Compound & Space group & Case & Theory & Remark & Result & expt. \\
\hline
Cl$_2$O$_2$PtS$_2$Tm$_2$ & P$\bar{3}$m1, #164 & - & vdW-DF-cx & 4f moments left out & magnetization M 0.0 μ_B/atom & - \\
CrF$_6$KMo & I$\bar{4}$m2, #119 & - & r2SCAN & - & mass per unit volume 3.52 g/cm3; energy of cohesion 4.43 eV per atom & - \\
B2 AuZn & - & uniaxially strained by +0.5% along [111] & PBEsol & - & min. optical phonon freq. at Γ (imag. as negative) 139.1 1/cm & - \\
GeSi$_3$Ti$_4$ & P2/m, #10 & neutral Ge-on-Si antisite ($\mathrm{Ge_{Si}}$) (site 3 of 3), 32-atom simulation cell & r2SCAN & - & electronic DOS in a window of about ±0.4 eV centered on the Fermi energy 0.528 states/eV per atom & - \\
PbPdTl & Fmmm, #69 & (001) facet & r2SCAN & - & specific surface energy 0.5 J m⁻² & - \\
cobalt(II) metavanadate & P$\bar{1}$, #2 & - & PBEsol, on the structure from r2SCAN+U & - & optical dielectric constant ε$_∞$ (PBEsol) 7.61 & - \\
AlNa$_3$P$_2$ & Ibam, #72 & - & r2SCAN+rVV10 & - & mass per unit volume 1.99 g/cm3; E$_{hull}$ (compound itself excluded from the hull) -62 meV per atom; energy of cohesion 3.01 eV per atom & density 1.94 g/cm³ (orthorhombic, X-ray density) \\
Br$_5$I$_7$La$_2$Rb$_6$ & P1, #1 & - & HSE06 & - & calculated band gap 4.5 eV & - \\
As$_2$OsRh & Pmn2$_1$, #31 & - & r2SCAN & - & Allen-Dynes logarithmic average frequency ω$_{ln}$ calculated with the r2SCAN functional 8.3 meV; defect-free London length λ$_L$ with the r2SCAN functional 82 nm; ξ$_0$ (clean limit, r2SCAN) 199 nm; relative spread of the superconducting gap Δ$_k$ across the Fermi surface in r2SCAN 72 %; λ⟨ω²⟩ (r2SCAN) 102 meV² & - \\
InN$_3$ScY & P3m1, #156 & - & PBEsol & - & static dielectric constant 45 & - \\
C & Fd-3m & +1.6% uniaxial strain along [001] & PBE+D4 & - & cell volume per atom 6 A^3/atom & unstrained C (Fd-3m): volume 5.67 Å³/atom (diffraction) \\
O$_6$Pb$_2$SbY & C2/c, #15 & - & r2SCAN & - & mass per unit volume 8.28 g/cm3; E$_{hull}$ (compound itself excluded from the hull) 12 meV per atom; energy of cohesion 5.00 eV per atom & - \\